DFT results

* zinc-blende ZnSe (F-43m), at 0.5 GPa: PET-OMat-S (machine-learned potential) directionally averaged lattice thermal conductivity κ_L at 300 K 16.75 W/(m·K), direction-averaged lattice contribution to the thermal conductivity at 300 K with every element isotopically pure 17.61 W/(m·K); vs expt.: ZnSe (F-43m) at ambient pressure: thermal conductivity 18 W/(m K) (300 K, CVD material)
* scandium indium nitride Sc2InN3 (#164): PET-OMAD-S (machine-learned potential) directionally averaged lattice thermal conductivity κ_L at 300 K 10.97 W/(m·K), phonon thermal conductivity κ_ph in the plane normal to c at 300 K 11.85 W/(m·K), c-axis lattice thermal conductivity at 300 K 9.202 W/(m·K), direction-averaged lattice contribution to the thermal conductivity at 300 K with every element isotopically pure 10.98 W/(m·K)
* c-BN, under uniaxial strain of -3% in the [110] direction: PET-OMat-S (machine-learned potential) directionally averaged lattice thermal conductivity κ_L at 300 K 850.1 W/(m·K), direction-averaged lattice contribution to the thermal conductivity at 300 K with every element isotopically pure 1744 W/(m·K); vs expt.: unstrained BN (cubic, F-43m): thermal conductivity 6 W/(cm K) (polycrystal)
* Se1 Te1 Zn2 (#115): PET-MAD-S 1.6 (machine-learned potential) directionally averaged lattice thermal conductivity κ_L at 300 K 15.63 W/(m·K), phonon thermal conductivity κ_ph in the plane normal to c at 300 K 15.66 W/(m·K), c-axis lattice thermal conductivity at 300 K 15.57 W/(m·K), direction-averaged lattice contribution to the thermal conductivity at 300 K with every element isotopically pure 16.34 W/(m·K)
* KTaO3 (Pm-3m), at 20 GPa: PBEsol (remark: doubtful) directionally averaged lattice thermal conductivity κ_L at 300 K 16.62 W/(m·K), direction-averaged lattice contribution to the thermal conductivity at 300 K with every element isotopically pure 16.68 W/(m·K); vs expt.: KTaO3 (Pm-3m) at ambient pressure: thermal conductivity 13.1 W/(m K) (300 K)
* Al1 O4 P1 (#82), at a pressure of 4 GPa: PET-MAD-S 1.6 (machine-learned potential) directionally averaged lattice thermal conductivity κ_L at 300 K 9.458 W/(m·K), phonon thermal conductivity κ_ph in the plane normal to c at 300 K 9.986 W/(m·K), c-axis lattice thermal conductivity at 300 K 8.400 W/(m·K), direction-averaged lattice contribution to the thermal conductivity at 300 K with every element isotopically pure 9.462 W/(m·K)
* gallium aluminum phosphide GaAl2P3 (#119), under uniaxial strain of +0.8% in the [001] direction: PET-OMat-S (machine-learned potential) directionally averaged lattice thermal conductivity κ_L at 300 K 40.30 W/(m·K), phonon thermal conductivity κ_ph in the plane normal to c at 300 K 45.55 W/(m·K), direction-averaged lattice contribution to the thermal conductivity at 300 K with every element isotopically pure 41.17 W/(m·K)
* C1 Si1 (#156): PET-MAD-S 1.6 (machine-learned potential) directionally averaged lattice thermal conductivity κ_L at 300 K 411.3 W/(m·K), phonon thermal conductivity κ_ph in the plane normal to c at 300 K 435.4 W/(m·K), c-axis lattice thermal conductivity at 300 K 363.1 W/(m·K), direction-averaged lattice contribution to the thermal conductivity at 300 K with every element isotopically pure 453.0 W/(m·K); vs expt.: C1 Si1 (4H, P63mc): thermal conductivity 4.9 W/(cm K), or 490 W/(m K) (300 K), thermal conductivity 345 W/(m K) (single crystal, along c, 300 K, semi-insulating); C1 Si1 (6H, P63mc): thermal conductivity 490 W/(m K) (single crystal, in the basal plane, 300 K, high purity)